When BaRhPt2Ga4 (R-3m) is calculated with r2SCAN, the field gradient Vzz (Ba) is -2.12 ×10²¹ V/m², the field gradient's asymmetry (Ba) is 0.00, the quadrupole coupling size (Ba) is 12.1 MHz and the highest NQR line (Ba) is 6.06 MHz.
When Sr3Fe2SnO9 (P-3m1) is calculated with r2SCAN+U, the site moments (Fe) is 3.51 μB.
We ran CCSD(T) embedded in RPA+ on diffusion of interstitial aluminum in ordered zinc-blende Si0.5Ge0.5 (singly positive) (remark: At the highest saddle the closed shell isn't the lowest electronic state; If the spin changes on the way, to 2 unpaired electrons, the barrier in r2SCAN could be as low as 1.22 eV; HSE06's gap at that k-point is only 0.37 eV in one structure, and the RPA is unsure at small gaps; The program warned of gap_may_close; The region's orbitals weren't clearly set apart from the rest in both structures, so the two regions may not be alike; The program warned of embedding_orbital_count_uncertain and gap_may_close) and found that its migration barrier (in all three dimensions) is 1.28 eV.
When C2ClNO (P-1) is calculated with r2SCAN+D3(BJ), the calculated band gap is 3.5 eV.
We ran r2SCAN on AgCuHgSiS4 (I-4) and found that its field gradient's asymmetry (Si) is 0.00, its field gradient Vzz (S) is 9.04 ×10²¹ V/m², its field gradient's asymmetry (S) is 0.73, its quadrupole coupling size (S) is 15.2 MHz and its highest NQR line (S) is 8.24 MHz.
We ran r2SCAN+rVV10 on Rb2CeScSe4 (P2/m) and found that its energy of formation is -1.9 eV/atom.
When BaMgZnGa (R3m) is calculated with r2SCAN, the nearest neighbours (Mg–Zn) is 2.72 Å, the nearest neighbours (Mg–Ga) is 2.74 Å and the nearest neighbours (Ba–Zn) is 3.52 Å.
We ran r2SCAN on CaEuH2Br2 (P4mm) and found that its energy above hull is 11 meV/atom, its cohesive energy is 3.47 eV/atom and its density is 4.81 g/cm³.
When Li3ErSc2Se6 (C2/m) is calculated with r2SCAN, the electron mass (along b) is 0.50 m_e, the electron mass (at 7° from a) is 0.54 m_e and the electron mass (at 7° from the normal to the ab plane) is 0.79 m_e.
We ran HSE06 on SrRh2GeSi (I4mm) and found that its calculated band gap is 0.0 eV.
When In5GaSe3S3 (P3m1) is calculated with LDA, the calculated smallest direct gap is 0.355 eV.
We ran Stillinger-Weber (force field) on ZnTe (P6422) (uniaxial strain ε = +0.75% along [0001]) (remark: doubtful: it relaxed to a cell whose proportions differ from the given one's by over 8%) and found that its lowest optical phonon at the zone centre (negative if imaginary) is 56.81 cm⁻¹.
We ran optB88-vdW on 3R-TaS2 (R3m) (-1% uniaxial strain along [0001]) and found that its lowest optical phonon at the zone centre (negative if imaginary) is 222.9 cm⁻¹.
We ran r2SCAN on Ca2Ir3CuSi4 (P-4m2) and found that its field gradient Vzz (Ca) is 1.71 ×10²¹ V/m², its field gradient's asymmetry (Ca) is 0.36, its quadrupole coupling size (Ca) is 1.69 MHz, its highest NQR line (Ca) is 0.357 MHz, its field gradient Vzz (Cu) is 3.84 ×10²¹ V/m² and its field gradient's asymmetry (Cu) is 0.00.
When TeO3 (R-3c) is calculated with r2SCAN, the thermal expansion at 300 K (a) is 9.3 ppm/K, the thermal expansion at 300 K (b) is 9.3 ppm/K and the thermal expansion at 300 K (c) is 4.3 ppm/K.
In experiments on Cs2AgFeCl6 (Fm-3m), the ordered moment is 3.5 μB (for Fe, 1.5 K, neutron powder diffraction). When Cs2AgFeCl6 (Fm-3m) is calculated with PBEsol (remark: not the ground state), the shear modulus (Hill average) is 13.37 GPa, the Young's modulus (Hill average) is 35.65 GPa, the elastic constant C11 is 51.38 GPa, the elastic constant C12 is 27.56 GPa, the elastic constant C44 is 14.45 GPa and the largest spin moment on one atom is 3.731 μB.
We ran r2SCAN + spin-orbit coupling on p-type conduction in ordered Hg0.5Cd0.5S (R3m) (remark: The undoped crystal's own electrons and holes change the coefficient by 10 μV/K or more up to 10¹⁸ per cm³ at 600 K and up to 10¹⁹ at 900 K, and the second set's often at heavier doping and lower temperature too. Those values, of which some even have their sign reversed, hang on the gap, and on giving electrons and holes the same relaxation time. r2SCAN usually makes a gap too narrow. HSE06 gives these bands a gap of 1.11 eV) and found that its highest power factor over relaxation time (300 K) is 13 ×10¹⁰ W/(m K² s), its highest power factor over relaxation time (600 K) is 37 ×10¹⁰ W/(m K² s) and its highest power factor over relaxation time (900 K) is 64 ×10¹⁰ W/(m K² s).
We ran r2SCAN on Sr3Zn3BiAs2H3 (R3) (pressurized to 10 GPa) and found that its lowest optical phonon at the zone centre (negative if imaginary) is 82.19 cm⁻¹.
When FrMnMo2O8 (C2/m) is calculated with r2SCAN+U shifted to the HSE06 gap, the refractive index at long wavelengths is 1.83, the electronic permittivity is 3.36, the refractive index at 589 nm is 1.87, the birefringence at long wavelengths is 0.046, the birefringence at 589 nm is 0.051 and the Abbe number is 27.
When Na2FeU2(C2O4)6·4H2O (P-1) is calculated with r2SCAN+U, the elastic constant (C24) is 5.1 GPa, the elastic constant (C25) is -1.6 GPa, the elastic constant (C26) is -4.9 GPa, the elastic constant (C34) is 1.4 GPa, the elastic constant (C35) is -3.4 GPa and the elastic constant (C36) is -7.7 GPa.
We ran r2SCAN on La2MgInN (P4/mmm) and found that its volume is 24 Å³/atom.
We ran r2SCAN on BiInO3 (R-3) and found that its rms displacement at 298 K (Bi, c) is 0.085 Å, its rms displacement at 298 K (Bi, perpendicular to c) is 0.092 Å, its rms displacement at 298 K (In, c) is 0.083 Å, its rms displacement at 298 K (In, perpendicular to c) is 0.071 Å, its rms displacement at 298 K (O, c) is 0.101 Å and its rms displacement at 298 K (O, perpendicular to c) is 0.091 Å.
When Y3ScPt4 (P4/mmm) is calculated with HSE06, the calculated band gap is 0.0 eV.
When MgZrRuRh (F-43m) is calculated with HSEsol, the calculated band gap is 0.0 eV.
We ran r2SCAN+U on Li5Fe5Si7O24 (P1) and found that its bulk modulus is 54 GPa.
We ran optPBE-vdW on Rb2CrH5 (P4/mmm) (remark: not the ground state) and found that its net moment is 0.4 μB/atom.
When La5Os2O12 (C2/m) is calculated with HSE06, the net moment is 0.0 μB/atom.
When Hf2Ti2Al3 (P6/mmm) is calculated with HSE06, the volume is 18 Å³/atom.
When BiInTe (Pnma) (at 300 K) is calculated with r2SCAN+rVV10, the cubic forces at classical thermal displacements percent of harmonic is 20, the four phonon percent of heat carrying phonons scattering is 11 and the tunnelling percent of conductivity is 2.
We ran r2SCAN with HSE06 band edges on a zinc-site vacancy in LiNbO3-type ZnSnO3 (remark: further charges may be stable) and found that its zero phonon line (electron capture at charge -1) is 1.77 eV, its relaxation energy (electron capture at charge -1) is 0.94 eV, its mean phonon energy (electron capture at charge -1) is 53 meV, its lower bound on the Huang Rhys factor (electron capture at charge -1) is 17.6, its classical barrier to nonradiative capture (electron capture at charge -1) is 0.18 eV and its emission peak if radiative (electron capture at charge -1) is 0.83 eV.
When tetragonal CsPbBr3 (uniaxial strain ε = -1% along [001]) is calculated with TASK, the mean electron mass is 0.27 m_e.
When a-Fe-Mn-Ta-Mo (17 at.% Mn, 16 at.% Ta and 8 at.% Mo, balance Fe) is calculated with r2SCAN (remark: a learned potential made the glass; some cells are partly ordered), the harmonic heat capacity (500 K) is 0.306 J/(g K) and the harmonic heat capacity (600 K) is 0.308 J/(g K).